C12H12Br2CdN2O2 [P-1], self-trapped hole by r2SCAN+rVV10 => E_ST 0.23 eV, energy level above the valence band maximum 1.34 eV, structural distortion energy ΔE_dist 1.11 eV
trigonal cesium iridium zinc hydride CsIrZnH₆ [P312, #149] by r2SCAN => distance to the convex hull 0.0 meV atom⁻¹, atomisation energy per atom 2.87 eV/atom, crystallographic density D_x 5.42 g/cm³, E_form (SOC) -0.283 eV/atom
cubic ordered Mg₀.₇₅Zn₀.₂₅Te [P4̄3m, #215], Te antisite on the Zn site (TeZn), in the growth that favours it most by r2SCAN+rVV10 with HSE06 band edges => E_form (E_F at midgap) 1.60 eV
hexagonal Li-Sm-Sn compound LiSmSn [P6₃mc, #186] by r2SCAN => Sm 5d projected DOS at the Fermi level (states/eV per Sm atom) 0.39, Sn 5s projected DOS at the Fermi level (states/eV per Sn atom) 0.002, Sn 5p projected DOS at the Fermi level (states/eV per Sn atom) 0.081
monoclinic Ga₂Al₂As₃Sb [C2, #5], -2% biaxial strain in the (001) plane by HSE06 => min. optical phonon freq. at Γ (imag. as negative) 77.99 cm-1
monoclinic terbium dysprosium yttrium nitride Tb₂DyYN₄ [P2/m, #10] by r2SCAN shifted to the HSE06 gap (remark: 4f levels left out) => calculated absorption onset relative to the band gap 0.30 eV, absorption threshold for vertical transitions at α = 10 μm⁻¹ 1.32 eV, absorption coefficient at 589 nm from direct transitions 21 per μm, ideal PCE at 0.5 μm absorber thickness (direct transitions only) 22.7 %
hexagonal CaAgAs(0001)/orthorhombic Cu₃AsS₄(010) by r2SCAN+rVV10 with HSE06 band edges => valence band step from Cu₃AsS₄ to CaAgAs 0.825 eV
rhombohedral AgAsSe₂ [R3̄m, #166] by rev-vdW-DF2 => volume per atom 21.4 A^3/atom [measured: volume = 22.54 Å³/atom (diffraction)]
trigonal yttrium aluminum germanide YAl₂Ge₂ [P3̄m1, #164] by SevenNet-0 (machine-learned potential) => volume per atom 21.1 A^3/atom [measured: volume = 20.52 Å³/atom (diffraction)]
monoclinic WP₃O₉ [Cc, #9], at 300 K by r2SCAN+U => lattice thermal conductivity along the b axis 0.96 W/(m K), lattice thermal conductivity κ_l in the c direction 1.1 W/(m K)
triclinic Sr₆Ca₂Co₅Fe₃O₂₄ [P1, #1] by r2SCAN+U => number of electrons in occupied 3d states per Co atom 6.8, Co 3d-band center vs. E_F (occupied states) -5.06 eV, number of electrons in occupied 3d states per Fe atom 5.6, Fe 3d-band center vs. E_F (occupied states) -5.91 eV, number of electrons in occupied 2p states per O atom 5.1, O 2p-band center vs. E_F (occupied states) -2.63 eV
CdPtSbO6 [P-31c], 121Sb Mössbauer spectrum by r2SCAN => Sb Mössbauer isomer shift with respect to InSb 6.71 mm/s, Sb quadrupole coupling constant -3.37 mm/s, V_zz at the Sb nucleus 7.69 ×10²¹ V/m², EFG asymmetry (Sb) 0.00